post-titanite CaGe2O5 was studied in DFT (r2SCAN), where its cell volume per atom equals 11 Å3/atom. Experimentally, CaGe2O5 (P1) has a volume of 11.28 Å³/atom (diffraction). Within r2SCAN+U, MnRbP2O7 (space group P21/c, No. 14) is found to have a first-order pressure coefficient of the electronic gap of -3.6 meV/GPa, a calculated dE_g/d ln V of 0.21 eV, a calculated a_V (lowest direct gap) of 0.20 eV, a volume dependence of the magnetic moment, ∂ln m/∂ln V of 0.10 and a bulk modulus of elasticity of 56.6 GPa.